First-principles data

1. Sr3CuAg2As3 (R32, rhombohedral): PET-OMat-S (machine-learned potential) transverse speed of sound in a polycrystal 2.213 km/s, elastic Debye temperature 250.7 K
2. InGaB4As6 (Cm, monoclinic), uniaxial [001] strain of -3%, laterally clamped: HSE06 hybrid DFT mean distance to the nearest neighbour 2.128 Å, shortest distance from As to its first shell of neighbours 2.057 Å, longest distance from As to its first shell of neighbours 2.149 Å
3. F-43m AlSb(110) on F-43m ScPdSb(110): r²SCAN+rVV10 work of separation 1.87 J/m², shortest distance across 2.68 Å, interface dipole 0.0658 eV
4. Mg8PtZn2 (C2/m, monoclinic): r2SCAN meta-GGA electrons per atom (filled shells, Pt 5d) 9.5, band centre from the Fermi level (filled shells, Pt 5d) -3.47 eV, electrons per atom (filled shells, Zn 3d) 10, band centre from the Fermi level (filled shells, Zn 3d) -7.53 eV
5. NaYbP2S6 (P-1, triclinic): BLYP net magnetic moment 0.10 μB per atom
6. YNbRh2Sb2 (Pmn2_1, orthorhombic): r2SCAN meta-GGA elastic constant (C11) 218 GPa, elastic constant (C12) 87.9 GPa, elastic constant (C13) 91.4 GPa, elastic constant (C22) 201 GPa, elastic constant (C23) 86.2 GPa, elastic constant (C33) 217 GPa
7. Ruddlesden-Popper Ba2SnO4 (I4/mmm): r2SCAN meta-GGA lattice constant a 4.159 Å, lattice constant c 13.31 Å [measured: a = 4.141, c = 13.283 Å (powder)]
8. Y2O2Te (P6_3/mmc, hexagonal): HSE06 hybrid DFT theoretical band gap 1.50 eV
9. TmPS (Pnma, orthorhombic), for T = 300 K: r2SCAN meta-GGA frequency below which heat is carried in 100 nm grains (50%) 84 cm-1, frequency below which heat is carried in 100 nm grains (90%) 203 cm-1
10. CuAu2Te4 (C2/m): r2SCAN meta-GGA states at Fermi level with spin-orbit coupling 0.46 per eV per atom
11. Li2GaAlTe2Se2 (Pc, monoclinic): HSE06+D3 net magnetic moment 0.00 μB per atom
12. (111) PdAl2 surface (Fm-3m, cubic), Al-terminated, with Pd beneath: r2SCAN meta-GGA outer atoms move out from slab middle (Al) -0.34 Å
13. pyrochlore La2Ti2O7 (Fd-3m, cubic): HSE06 hybrid DFT electronic permittivity 5.04, refractive index 2.24, birefringence 0.000, reflectance below the gap 0.147, electronic polarisability 19.4 Å³ per formula unit
14. Ca6Mg3Cu10Au2Ga9 (C222, orthorhombic), near configuration: r2SCAN meta-GGA density of states within about 0.4 eV of the Fermi level 0.439 states/eV per atom, interaction energy of the pair (negative for attraction) 0.006 eV
15. Ta2Ru2CN (Pm): r2SCAN meta-GGA electron-phonon coupling constant λ 1.020, electrons' mean free path at 300 K 1.578 nm
16. VSb (Pmma, orthorhombic): r²SCAN+rVV10 states at Fermi level with spin-orbit coupling 0.62 per eV per atom
17. Sr4AlNbO8 (P2_1/c, monoclinic): r2SCAN meta-GGA volume 14.6 Å³ per atom
18. PaVO5 (Pbcm, orthorhombic): HSE06 hybrid DFT theoretical least direct gap 3.19 eV, density 6.44 g/cm³, energy above competing phases 22 meV/atom
19. V5Mo3 (Cmmm, orthorhombic): SevenNet-0 (machine-learned potential) (remark: doubtful: it relaxed to a cell whose proportions differ from the given one's by over 8%) lowest optical phonon at the zone centre (negative if imaginary) 88.07 cm⁻¹
20. La2Y3S4 (C2/m, monoclinic): r2SCAN meta-GGA absorption of a small sphere in water (400 to 700 nm) 40 μm²/μm³, absorption of a small sphere in water (700 to 1350 nm) 7.4 μm²/μm³
21. La2Pt4SnSi3 (P-4m2, tetragonal): r2SCAN meta-GGA states at the Fermi level per eV per atom of its element (La 5d) 0.78, states at the Fermi level per eV per atom of its element (La 4f) 0.11, states at the Fermi level per eV per atom of its element (Pt 5d) 0.34, states at the Fermi level per eV per atom of its element (Sn 5s) 0.077, states at the Fermi level per eV per atom of its element (Sn 5p) 0.28, states at the Fermi level per eV per atom of its element (Si 3p) 0.43
22. Al2GeSe4 (Cccm, orthorhombic): r2SCAN meta-GGA distance to the next valence band 0.00 eV
23. Ca2RhPt3Si4 (P-4m2), neutral Si vacancy (site 1 of 3), 40-atom cell, from the pure elements: DFT (PBEsol) formation energy 1.51 eV
24. AlIn2Se3 (P1, triclinic), ε_[010] = +2.4%, uniaxial: MVS theoretical band gap 1.84 eV